First-principles data

Compound, Space group, System, expt., Theory, Remark, Result
NH4K5Zn4Sn5S17, I-4m2, -, -, r²SCAN+rVV10, -, VB1–VB2 splitting 0.05 eV
Cs4Zr6BBr17, P-421m, -, -, r²SCAN+rVV10 shifted to the HSE06 gap, -, calculated absorption edge offset above Eg 0.06 eV; direct-transition absorption onset at α = 10 × 10⁴ cm⁻¹ 1.80 eV; coefficient of direct absorption for 589 nm light 0.00 per μm; ideal solar conversion efficiency of a 0.5 micron thick PV cell without phonon-assisted absorption 13.9 %
K2Rh3S4, Fmmm, -, -, r2SCAN, -, average electron effective mass 4.10 m0
CdAg2ZrS4, I-4, same cell size and shape as CdAg2TiS4, -, PBEsol, without LO-TO splitting, highest Γ-point phonon frequency 374 cm⁻¹
Y6Ge2AsS3, C2/m, -, -, r2SCAN, -, ΔHf -1.84 eV per atom
Sr6CaHf(BO3)6, R-3, V_{B} center, -, HSE06, -, (+2/+1) level relative to the valence band maximum 0.57 eV; (+2/+1) level's depth below the conduction band minimum 5.89 eV; (+1/0) level relative to the valence band maximum 1.77 eV; (+1/0) level's depth below the conduction band minimum 4.69 eV; (0/-1) level relative to the valence band maximum 2.47 eV; (0/-1) level's depth below the conduction band minimum 3.99 eV
Mg8RuPt2, Immm, -, -, r2SCAN, -, bulk modulus B0 80 GPa
Zr4Ni2N, Fd-3m, -, -, r2SCAN, -, unscreened Drude plasma frequency ħω_p 1.90 eV; lowest bulk plasmon energy 16.15 eV; solar absorptance αs (opaque) 47 %; light transmittance τv of a 10 nm layer 26 %; average interband contribution to Im(ε) in the 800–2500 nm range 37
Yb3Ga4Ge6, C2/m, -, -, r2SCAN, -, bare plasma frequency ωpl 1.52 eV; RMS Fermi velocity 2.83 ×10⁵ m/s; resistivity–mean free path product (ρλ) 66.9 ×10⁻¹⁶ Ω m²; smallest principal plasma frequency 0.81 eV; highest plasma frequency ωp in any direction 2.06 eV; ρλ product along the best axis 38.8 ×10⁻¹⁶ Ω m²
Sr2SnS3, Immm, -, -, r²SCAN + SOC, -, intrinsic Seebeck coefficient at 900 K -282 μV/K
Ti2CuZn3, R-3m, -, -, HSE06, -, average volume per atom 14.8 Å³/atom
La3Pt8Zn, R3m, -, -, r2SCAN, -, CIE 1976 lightness 77; CIELAB a* -2; b* (CIELAB color) -2; chroma C* 3
Pd4Sn3Si, Pm, 119Sn Mössbauer spectroscopy, -, r2SCAN, -, average Mössbauer isomer shift (IS) referenced to CaSnO3 or SnO2 1.97 mm/s
AsI3, R-3, -, formation enthalpy -58 kJ/mol (298 K), B3LYP, it relaxed far from the starting structure, ΔHf -0.23 eV per atom
Ni2AuSn2Sb2, R-3m, -, -, SevenNet-0 (machine-learned potential), -, bulk modulus B0 82 GPa
C7H8O, P21, -, -, r²SCAN+rVV10, -, mean net atomic charge of C from Bader analysis 0.03 e; mean net atomic charge of H from Bader analysis 0.12 e; mean net atomic charge of O from Bader analysis -1.20 e
InGa4P2Sb3, I-4m2, -, -, PBEsol, -, lowest zone-center optical phonon frequency (negative if imaginary) 44.20 cm⁻¹
Zr2Mo2C3, R-3m, -, -, r2SCAN, -, elastic shear modulus 132 GPa; modulus of elasticity 336 GPa
Pb3Te2I2, C2/m, -, -, r²SCAN+rVV10, -, b-axis electron effective mass 0.18 m0; effective electron mass at 12° to the a* axis 0.30 m0; me* at 12° from c 1.0 m0
Y6RhZn5, Cmmm, "(010) facet, d_slab = 22.2 Å", -, HSE06, -, work function 3.56 eV
AgZrO(AsO4), C2/c, -, -, r2SCAN, has imaginary modes, softest phonon mode frequency (negative if unstable) -28 cm⁻¹; phonon cutoff frequency 924 cm⁻¹
Fe2RuSi, P4mm, -, Fe2RuSi (Fm-3m): saturation moment per atom 1.218 μB (saturation magnetization at 5 K), r2SCAN, -, magnetization M 0.00 Bohr magnetons per atom
ThCr2Si2-type SrCo2Si2, I4/mmm, -1% biaxial strain in the (001) plane, -, HSE06, -, calculated Eg 0.00 eV
MgAl3GeN5, P21, -, -, r2SCAN, without LO-TO splitting, highest Γ-point phonon frequency 871 cm⁻¹